Simulation summary

With HSE06, we obtain for Zn3Cd2S2Se3 (space group R3m, No. 160) ((11-20) biaxial strain, ε = -1%) a unit cell dimension c of 49.78 Å, a theoretical density of 5.040 g/cm3, a mean NN distance of 2.442 Å, a shortest Cd nearest-neighbour distance of 2.514 Å, a distance from cadmium to the furthest atom in its first coordination sphere of 2.625 Å and a strain along the (11-20) plane normal of 0.875 %.
Calculations on La4Pb2O (space group I4/mmm) (-3.6% uniaxial strain along [100]) with r²SCAN yield a unit cell dimension c of 18.34 Å, a theoretical density of 7.787 g/cm3, a mean NN distance of 2.904 Å, a shortest La nearest-neighbour distance of 2.344 Å, a distance from lanthanum to the furthest atom in its first coordination sphere of 4.070 Å and an average transverse strain of 1.256 %.
Calculations on the sodium indium tin fluoride NaInSnF6 (space group P312, No. 149) with r²SCAN (remark: doubtful: two programs disagree under PBEsol) yield a unit cell dimension c of 5.573 Å.
With PBEsol, we obtain for the gadolinium copper oxide Gd2CuO4 (space group I4/mmm, No. 139) (-2.4% [100] uniaxial strain) a unit cell dimension c of 11.82 Å, a theoretical density of 8.435 g/cm3, a mean NN distance of 2.101 Å, a shortest Cu nearest-neighbour distance of 1.883 Å, a distance from copper to the furthest atom in its first coordination sphere of 1.955 Å and an average transverse strain of 0.830 %. When unstrained Gd2CuO4 (I4/mmm) is measured, a = 3.89, c = 11.8 Å (diffraction).
With r²SCAN+D3(BJ), we obtain for Ga substituting for Zn in ZnC (space group P63/mmc) (25% Ga) (remark: doubtful) a unit cell dimension c of 19.51 Å and a volumetric strain based on volume per atom of 0.940 %.
Calculations on NiAs-type ScTe (+3% [11-20] uniaxial strain) with r²SCAN (remark: doubtful) yield a unit cell dimension c of 6.802 Å. Experiment gives unstrained ScTe (NiAs type, P63/mmc) a = 4.12, c = 6.748 Å (298 K).
Calculations on the nickel lead hydride NiPbH6 (space group R-3m, No. 166) ((10-10) biaxial strain, ε = +1.2%) with HSE06 yield a unit cell dimension c of 11.97 Å, a theoretical density of 6.091 g/cm3, a mean NN distance of 1.626 Å, a shortest Ni nearest-neighbour distance of 1.489 Å, a distance from nickel to the furthest atom in its first coordination sphere of 1.490 Å and a strain along the (10-10) plane normal of -0.836 %.
With r²SCAN, we obtain for YRu3Si2 (space group P6/mmm) (-1% biaxial strain in the (10-10) plane) a unit cell dimension c of 3.562 Å, a theoretical density of 7.849 g/cm3, a mean NN distance of 2.525 Å, a shortest Si nearest-neighbour distance of 2.392 Å, a distance from silicon to the furthest atom in its first coordination sphere of 2.401 Å and a strain along the (10-10) plane normal of 1.003 %.